Computed values

Calculations on tetragonal Cu2Co3Se4 in No. 115 with r²SCAN yield a density of 5.91 g/cm^3, an E_compound − E_competing phases of 81 meV atom⁻¹ and an atomization energy per atom of 3.76 eV atom⁻¹.
With r²SCAN, we obtain for KBiF6 in P42/mcm a density of 4.28 g/cm^3, an E_compound − E_competing phases of 5 meV atom⁻¹ and an atomization energy per atom of 3.43 eV atom⁻¹.
Calculations on tetragonal TiTaW2 in No. 123 with GGA-PBE yield a lowest zone-center optical phonon frequency (negative if imaginary) of 109.8 cm^-1.
With PBEsol+DMFT at 600 K, we obtain for cubic Mn7ThO12 in No. 204 (double counting: following, kelvin: 600) a DMFT magnetic-ion character of the band-edge states (lesser of the two edge values, 0 if there is no gap or a broad band defines it) of 0.0 % and a mean long-time local moment on manganese in dynamical mean-field theory of 4.0 μB.
Calculations on B2 MgRh with LDA yield a VRH Poisson's ratio of 0.294, a longitudinal sound speed in the polycrystalline material of 5.577 km s⁻¹, an aggregate shear-wave velocity V_S of 3.012 km s⁻¹ and an elastic Debye temperature θ_D of 413.2 K.
Calculations on Nb in Im-3m (at 8 GPa) with GFN1-xTB (tight binding) yield a cell volume per atom of 17.9 Å³ per atom. In experiments on Nb (Im-3m) at ambient pressure, the volume is 17.98 Å³/atom (diffraction).
Calculations on rhombohedral LiGeI3 in No. 160 with r2SCAN+D4 yield an energy of exfoliation of 12.0 meV/Å².
Calculations on tetragonal AlBN2 in No. 115 (-1% biaxial strain in the (110) plane) with HSE06@PBE yield a calculated min. direct gap of 4.359 eV.
Calculations on cubic Lu2IrPt in No. 225 with GGA-PBEsol yield an electron-phonon-coupling-weighted log-average phonon energy of 7.7 meV and a product λ⟨ω²⟩ of EPC constant and mean square phonon frequency of 25 meV².
Calculations on orthorhombic BaNiFeF7 in No. 74 with GGA-PBE yield a highest magnetic moment on any atom of 3.80 μB and a saturation magnetic polarisation J_s of 0.22 T.
Calculations on rhombohedral Na3(SeO3)F in No. 160 with r²SCAN yield an optical dielectric constant of 2.33, a frequency of the lowest Γ-point optical mode of 123 cm^-1, a highest Γ-point phonon frequency including LO–TO splitting of 835 cm^-1 and an average frequency ω_avg of the polar lattice vibrations of 197 cm^-1.
With r²SCAN, we obtain for trigonal Hf2CO in No. 164 (on the lattice of Hf2CN) a mean density of states in a window of roughly ±0.2 eV centred on E_F of 0.230 states/eV per atom, an average Fermi velocity of 3.790 10⁵ m/s, an isotropically averaged Drude plasma energy of 3.208 eV, an ω_p (basal plane) of 2.812 eV, an ω_p ∥ c of 3.881 eV and a ρ × λ (directional average) of 22.50 10⁻¹⁶ Ω m².
With GGA-PBE, we obtain for monoclinic Be5Ge3Si2N10 in No. 8 an E_form of -0.81 eV atom⁻¹.
Calculations on monoclinic CsSnI3 in No. 12 with r²SCAN yield a density of 4.24 g/cm^3, an E_compound − E_competing phases of 44 meV atom⁻¹ and an atomization energy per atom of 2.57 eV atom⁻¹.
Calculations on monoclinic LaMg2RuO6 in No. 4 with r²SCAN yield a calculated band gap of 1.31 eV.
With r2SCAN+rVV10, we obtain for K2CrAs in Cmcm an electron effective mass m* of 1.93 m_0.
Calculations on monoclinic Rb2Ba2GaBi3 in No. 6 with r²SCAN yield a cell volume per atom of 43.9 Å³ per atom.
Calculations on rhombohedral ScMo2B6 in No. 166 with GGA-PBEsol yield a density of 6.29 g/cm^3 and a DOS at the Fermi level of 0.38 per eV per atom.
With r²SCAN, we obtain for beta′-CuZn a room-temperature resistivity of 3.9 uOhm cm. In the lab, CuZn (Pm-3m) shows a resistivity of 6 μΩ cm (298 K).
With GGA-PBE, we obtain for tetragonal YFe4 in No. 139 a cell volume per atom of 14.8 Å³ per atom.
Calculations on an ultrathin sheet of TiS2 with HSEsol yield a calculated min. direct gap of 1.116 eV.
With PET-OMAD-S (machine-learned potential), we obtain for Be in P63/mmc an arithmetic mean of the Voigt and Reuss shear moduli of 133.7 GPa, a modulus of elasticity (Hill average) of 292.1 GPa, an elastic stiffness constant C11 of 280.2 GPa, an elastic stiffness constant C12 of 39.34 GPa, an elastic stiffness constant C13 of 32.05 GPa and an elastic stiffness constant C33 of 308.3 GPa. Measurements on Be (P63/mmc) find a shear modulus of 147 GPa (isotropic), a Young's modulus of 300 GPa (hcp, 293 K), a C11 of 292 GPa (hcp, 298 K), a C12 of 26.7 GPa (hcp, single crystal, 298 K), a C13 of 14 GPa (hcp, single crystal) and a C33 of 336.4 GPa (hcp, single crystal, 298 K).
With r²SCAN, we obtain for AgReO4 in I41/a a density of 7.13 g/cm^3 and an atomization energy per atom of 5.04 eV atom⁻¹. When it is measured, the density is 6.933 g/cm³.
With GGA-PBEsol, we obtain for Ti4CN3 in Pm-3m a longitudinal sound speed in the polycrystalline material of 10.41 km s⁻¹, an aggregate shear-wave velocity V_S of 6.371 km s⁻¹ and an elastic Debye temperature θ_D of 991.0 K.